First-principles data

Ca$_{3}$(BO$_{3}$)$_{2}$ in R$\bar{3}$c / a hybrid's calculation of manganese's light (HSE06 ΔSCF on r²SCAN+U's structure, scaled to measurement) / emission energy E$_{em}$ of Mn²⁺ 2.241 eV
Ca$_{2}$Mg(BO$_{3}$)$_{2}$ in C2/m / a hybrid's calculation of manganese's light (HSE06 ΔSCF on r²SCAN+U's structure, scaled to measurement) / emission energy E$_{em}$ of Mn²⁺ 1.812 eV